Calculated properties

| Compound | Symmetry | System | Functional | Remark | Result | experimental value |
|---|---|---|---|---|---|---|
| Zn4MnSe5 | Cm, No. 8 | - | r2SCAN | - | heat capacity at constant volume (50 K) 84 J/(mol K); heat capacity at constant volume (100 K) 166 J/(mol K); heat capacity at constant volume (200 K) 222 J/(mol K); heat capacity at constant volume (298 K) 237 J/(mol K); heat capacity at constant volume (600 K) 246 J/(mol K); heat capacity at constant volume (1000 K) 248 J/(mol K) | - |
| TaNbMo2 | Pmmm, No. 47 | - | PBEsol+DMFT | - | Sommerfeld coefficient 6.148 mJ/(mol K²) | - |
| SrS2 | I4/mcm | - | r2SCAN | - | lowest zone-center optical phonon frequency (negative if imaginary) 87.38 cm^-1; average linear CTE at room temperature 14.09 ppm/K; in-plane (⊥ c) coefficient of linear thermal expansion at room temperature 11.20 ppm/K; c-axis coefficient of thermal expansion (CTE) at room temperature 19.86 ppm/K; Grüneisen γ(300 K) 1.405; molar heat capacity at constant pressure and 300 K 70.02 J/(mol K) | - |
| Sr2Ag7 | R-3m, No. 166 | - | r2SCAN | - | energy above the hull (EAH) 22 meV/atom; cohesive energy 2.83 eV atom⁻¹; total density of states (TDOS) at E_F 0.48 per eV per atom; unenhanced Sommerfeld coefficient γ 10.26 mJ/(mol K²); density 7.68 g/cm³ | - |
| Ca2MnInO5 | P21, No. 4 | - | r2SCAN+U | - | heat capacity at constant volume (50 K) 26.1 J/(mol K); heat capacity at constant volume (100 K) 75.6 J/(mol K); heat capacity at constant volume (200 K) 148.5 J/(mol K); heat capacity at constant volume (298 K) 181.8 J/(mol K); heat capacity at constant volume (600 K) 212.4 J/(mol K); heat capacity at constant volume (1000 K) 219.6 J/(mol K) | - |
| SrCaSn | Pnma, No. 62 | - | r2SCAN | - | lattice vibrational entropy at 50 K 20.4 J/(mol K); lattice vibrational entropy at 100 K 54.0 J/(mol K); lattice vibrational entropy at 200 K 99.6 J/(mol K); lattice vibrational entropy at 298 K 128.4 J/(mol K); lattice vibrational entropy at 600 K 180.0 J/(mol K); lattice vibrational entropy at 1000 K 217.8 J/(mol K) | - |
| Zr2TiC2 | C2/m | - | r2SCAN | - | energy above the hull (EAH) 65 meV/atom; cohesive energy 7.08 eV atom⁻¹; total density of states (TDOS) at E_F 0.35 per eV per atom; unenhanced Sommerfeld coefficient γ 4.10 mJ/(mol K²); density 5.80 g/cm³ | - |
| Cu4Zn3 | R-3 | - | r2SCAN | - | energy above the hull (EAH) 9 meV/atom; cohesive energy 2.95 eV atom⁻¹; total density of states (TDOS) at E_F 0.25 per eV per atom; unenhanced Sommerfeld coefficient γ 4.20 mJ/(mol K²); density 8.69 g/cm³ | - |
| Si86N14 glass (mass density 2.344 g cm⁻³) | - | - | r2SCAN+rVV10 | a learned potential made the glass | phonon entropy at room temperature 2.21 k_B per atom; vibrational zero-point energy 68.5 meV/atom | - |
| Sr8Mn3N8 | C2/m, No. 12 | - | r2SCAN | - | energy above the hull (EAH) 17 meV/atom; cohesive energy 4.13 eV atom⁻¹; total density of states (TDOS) at E_F 0.24 per eV per atom; unenhanced Sommerfeld coefficient γ 10.6 mJ/(mol K²); density 4.46 g/cm³ | - |
| Ti3Te | - | slab cut parallel to the (111) plane, roughly 7 Å in thickness, outermost Ti sites occupied by Sn | PBEsol+DMFT | - | Sommerfeld coefficient 11.240 mJ/(mol K²) | - |
| (10-10) NbMo2 surface | P-3m1, No. 164 | 3.9 Å thick | PBEsol+DMFT | - | Sommerfeld coefficient 7.377 mJ/(mol K²) | - |
| Ca2CrO4 | I4/mmm, No. 139 | applied [110]–[001] shear of +4.5% | PBEsol+DMFT | - | Sommerfeld coefficient 36.750 mJ/(mol K²) | - |
| V4C2P | Cmcm | - | r2SCAN | - | energy above the hull (EAH) 37 meV/atom; cohesive energy 6.05 eV atom⁻¹; total density of states (TDOS) at E_F 0.62 per eV per atom; unenhanced Sommerfeld coefficient γ 10.22 mJ/(mol K²); density 5.76 g/cm³ | - |
| SrPd2In | R-3m, No. 166 | - | r2SCAN | - | energy above the hull (EAH) 15 meV/atom; cohesive energy 3.79 eV atom⁻¹; total density of states (TDOS) at E_F 0.45 per eV per atom; unenhanced Sommerfeld coefficient γ 4.28 mJ/(mol K²); density 7.19 g/cm³ | - |
| Hf2NiZnN | P4/nmm, No. 129 | - | PBEsol+DMFT | - | Sommerfeld coefficient 4.910 mJ/(mol K²) | - |
| Ti2NbZn3 | P4/mmm | - | r2SCAN | - | energy above the hull (EAH) 21 meV/atom; cohesive energy 3.59 eV atom⁻¹; total density of states (TDOS) at E_F 0.48 per eV per atom; unenhanced Sommerfeld coefficient γ 6.72 mJ/(mol K²); density 6.86 g/cm³ | - |
| TaVTi4Ga2 | I4/mmm, No. 139 | lattice parameters set to TaVMn4Ga2 values | PBEsol+DMFT | - | Sommerfeld coefficient 37.256 mJ/(mol K²) | - |
| B3 AlAs | - | - | first-order quasi-harmonic phonons in HSE06 (with r2SCAN's k-mesh correction) | - | HSE06 bulk modulus (Reuss average) at room temperature 74.2 GPa; mean α_L (HSE06, 300–1000 K) 4.8 ppm/K; HSE06 direction-averaged linear CTE at room temperature 4.0 ppm/K; HSE06 Grüneisen parameter γ at room temperature 0.57; constant-pressure heat capacity C_p at room temperature (HSE06) 44.0 J/(mol K); rate of pressure rise with temperature at constant volume (HSE06, 300 K) 0.91 MPa/K | bulk modulus 74 GPa (X-ray diffraction in a diamond anvil cell), linear thermal expansion coefficient 5.2 10⁻⁶/K (sphalerite, 300 to 1100 K, mean, from lattice parameter data), Grüneisen parameter 0.66 (high-temperature value, thermal expansion), heat capacity 45.8 J/(mol K) (cubic, 300 K) |
| Ba2RhRuO6 | C2/m, No. 12 | - | r2SCAN | - | energy above the hull (EAH) 45 meV/atom; cohesive energy 5.22 eV atom⁻¹; total density of states (TDOS) at E_F 0.10 per eV per atom; unenhanced Sommerfeld coefficient γ 2.3 mJ/(mol K²); density 7.35 g/cm³ | - |
| AgIn with 2/10 of the Ag sublattice occupied by Ni | - | - | r2SCAN | it fails the test of stability | volume change on formation from the elements -5.72 %; enthalpy of formation -0.00378 eV/atom; energy above the convex hull of competing phases 0.092 eV/atom | - |
| 70ZrO2–30TiO2 glass (mol%) | - | - | r2SCAN+rVV10 | a learned potential made the glass | phonon entropy at room temperature 2.16 k_B per atom; vibrational zero-point energy 70.4 meV/atom | - |
| Cu2ZnSiSe2S2 | Fmm2 | - | r2SCAN | - | lattice vibrational entropy at 50 K 29.6 J/(mol K); lattice vibrational entropy at 100 K 86.4 J/(mol K); lattice vibrational entropy at 200 K 182.4 J/(mol K); lattice vibrational entropy at 298 K 251.2 J/(mol K); lattice vibrational entropy at 600 K 383.2 J/(mol K); lattice vibrational entropy at 1000 K 483.2 J/(mol K) | - |
| RuS4 | C2/c, No. 15 | - | PBEsol+DMFT | - | Sommerfeld coefficient 6.490 mJ/(mol K²) | - |
| Ba6Sc2Al4O15 | Cc, No. 9 | - | a learned potential, harmonic, at constant volume, on a structure that the potential relaxed and DFT didn't | - | harmonic heat capacity at 298 K by a learned potential 526 J/(mol K) | - |
| co-substituted NiSn (Co on 1/10 Ni sites, Al on 2/10 Sn sites) | - | - | r2SCAN | it fails the test of stability | volume change on formation from the elements -8.39 %; enthalpy of formation -0.224 eV/atom; energy above the convex hull of competing phases 0.11 eV/atom | - |
| Sc2Rh4GaSn | R-3m, No. 166 | - | r2SCAN | - | energy above the hull (EAH) 26 meV/atom; cohesive energy 5.45 eV atom⁻¹; total density of states (TDOS) at E_F 0.71 per eV per atom; unenhanced Sommerfeld coefficient γ 13.44 mJ/(mol K²); density 9.17 g/cm³; SOC-corrected formation energy -0.960 eV atom⁻¹ | - |
| zircon GdVO4 | - | - | harmonic phonons (r2SCAN+U, with PBEsol+U's Born charges) | - | upper limit over lower limit of the lowest-frequency gap in the r2SCAN+U phonon spectrum (set to 1 without a gap) 1.51; r2SCAN+U ZPE 70.4 meV/atom; vibrational contribution to the entropy at T = 298 K from r2SCAN with a Hubbard U correction 123.6 J/(mol K); phonon heat capacity at 298 K in the harmonic approximation (r2SCAN+U) 111.6 J/(mol K) | GdVO4 (zircon type, I41/amd): heat capacity 136.27 J/(mol K) (single crystal, 330 K, Nd-doped) |
| Y6MnSn2 | P-62m, No. 189 | - | r2SCAN | - | energy above the hull (EAH) 15 meV/atom; cohesive energy 4.34 eV atom⁻¹; total density of states (TDOS) at E_F 0.59 per eV per atom; unenhanced Sommerfeld coefficient γ 12.60 mJ/(mol K²); density 5.32 g/cm³; SOC-corrected formation energy -0.514 eV atom⁻¹ | - |
| WPd12Zn3 | P4/mmm, No. 123 | - | r2SCAN | - | energy above the hull (EAH) 47 meV/atom; cohesive energy 4.12 eV atom⁻¹; total density of states (TDOS) at E_F 0.67 per eV per atom; unenhanced Sommerfeld coefficient γ 25.4 mJ/(mol K²); density 11.76 g/cm³; SOC-corrected formation energy -0.265 eV atom⁻¹ | - |
| As28Se72 glass | - | - | r2SCAN+rVV10 | a learned potential made the glass | phonon entropy at room temperature 5.17 k_B per atom; vibrational zero-point energy 25.4 meV/atom | - |
| SnTa3S6 | P63/mcm, No. 193 | - | r2SCAN | - | lattice vibrational entropy at 50 K 29 J/(mol K); lattice vibrational entropy at 100 K 86 J/(mol K); lattice vibrational entropy at 200 K 194 J/(mol K); lattice vibrational entropy at 298 K 277 J/(mol K); lattice vibrational entropy at 600 K 440 J/(mol K); lattice vibrational entropy at 1000 K 565 J/(mol K) | - |